ZnV3 (space group Cmmm) | DFT-PBEsol | mean atomic volume 13.0 A^3/atom
Li2Ba2Pb7P12O40 (space group P-1) | DFT-r2SCAN | mean atomic volume 13.9 A^3/atom [experimental value: volume = 13.95 Å³/atom (296 K, diffraction)]
wurtzite aluminium antimonide (space group P63mc) | DFT-PBEsol | mean atomic volume 29.3 A^3/atom [experimental value: AlSb (F-43m): volume = 28.86 Å³/atom (diffraction)]
Hf3Si5 (space group Cmcm) | DFT-r2SCAN | mean atomic volume 16.7 A^3/atom
Ce6IrO12 (space group R-3) | SevenNet-0 (machine-learned potential) | mean atomic volume 14.8 A^3/atom
Ag2RhBa5O (space group Cmc21) | DFT-r2SCAN | mean atomic volume 36.1 A^3/atom
Zn2CaN2 (space group P-3m1) | HSE06+D3 | mean atomic volume 11.8 A^3/atom
NaHg (space group Cmcm), at 2 GPa | PET-OMat-S (machine-learned potential) | mean atomic volume 23.7 A^3/atom [experimental value: NaHg (Cmcm) at ambient pressure: volume = 25.26 Å³/atom (diffraction)]
SrAs2Se4 (space group P1) | r2SCAN+rVV10 | mean atomic volume 28.5 A^3/atom
GaTi5 (space group Cmmm), uniaxial [001] strain of +1% | SevenNet-0 (machine-learned potential) (remark: doubtful: it relaxed to a cell whose proportions differ from the given one's by over 8%) | mean atomic volume 16.7 A^3/atom
PbPd2Sm2 (space group P4/mbm) | DFT-r2SCAN | mean atomic volume 23.3 A^3/atom [experimental value: volume = 22.91 Å³/atom (diffraction)]
Ru2O5 (space group C2/c) | r2SCAN+rVV10 | mean atomic volume 10.4 A^3/atom
Tl2NaSbO6 (space group R3) | DFT-r2SCAN | mean atomic volume 13.4 A^3/atom
Fe2Mn0.75V0.25Al (space group I4/mmm), random alloy | DFT-r2SCAN (remark: The cell didn't keep the structure that is given, since it was strained by 11%, so its values are those of a distorted form) | mean atomic volume 12.6 A^3/atom
AsGa3N4 (space group R3m) | DFT-HSE06 | mean atomic volume 12.4 A^3/atom
Zr8C2N3 (space group C2/m) | DFT-r2SCAN | mean atomic volume 15.3 A^3/atom
GaLaO2 (space group Cmcm), treated as non-magnetic | DFT-r2SCAN | mean atomic volume 17.9 A^3/atom
Ba3Ag2Zn2P4 (space group P-3m1) | r2SCAN+rVV10 | mean atomic volume 24.2 A^3/atom
Pd6FeTa (space group P4/mmm) | DFT-r2SCAN | mean atomic volume 14.8 A^3/atom
MgAg2SiTeSe3 (space group P1) | PET-OMAD-S (machine-learned potential) | mean atomic volume 25.8 A^3/atom
Sn4Au3MgSr2 (space group P-4m2) | DFT-r2SCAN | mean atomic volume 25.3 A^3/atom
NpAc2K3S6 (space group C2/m) | r2SCAN+rVV10 | mean atomic volume 29.5 A^3/atom
descloizite (lead zinc vanadate hydroxide) | DFT-r2SCAN | mean atomic volume 12.0 A^3/atom
Hf4N4AtBr3 (space group Fmm2) | vdW-DF2 | mean atomic volume 24.1 A^3/atom
Ce2Pt6Al (space group P-3m1) | DFT-r2SCAN | mean atomic volume 18.5 A^3/atom
NiCo6Ti (space group Fm-3m) | DFT-r2SCAN | mean atomic volume 11.2 A^3/atom
GaIn7Se4S4 (space group P3m1), (0001) in-plane biaxial strain of -1.5% | r2SCAN+D3(BJ) | mean atomic volume 26.8 A^3/atom
Ta2HfSi2 (space group P4/mbm) | DFT-r2SCAN | mean atomic volume 16.2 A^3/atom
InCuCsBr6 (space group P1) | r2SCAN+rVV10 | mean atomic volume 31.6 A^3/atom
TiMnCaN3 (space group Cmcm) | DFT-r2SCAN | mean atomic volume 12.4 A^3/atom
WYBaRbO6 (space group P4/nmm) | DFT-r2SCAN | mean atomic volume 14.7 A^3/atom
CuCs2Br3 (space group C2/c) | r2SCAN+rVV10 | mean atomic volume 35.8 A^3/atom